NdCuS2 (P21/c, Z = 4, diffraction) by measurement -> cell volume 317.2 Å³
Mo3Sb7 (cubic Ir3Ge7-type, Im-3m, Z = 4, powder X-ray diffraction) by measurement -> cell volume 871.3 Å³
MnGe (B20 cubic, P213, Z = 4, 10 K, neutron powder diffraction) by measurement -> cell volume 108.5 Å³